CdSb2O6 [P-31m, no. 162]
functional: PBEsol
remark: doubtful
calculated bandgap energy: 1.51 eV
measured: optical gap 3.48 eV (at an unstated temperature, from a diffuse-reflectance Tauc plot, on a powder)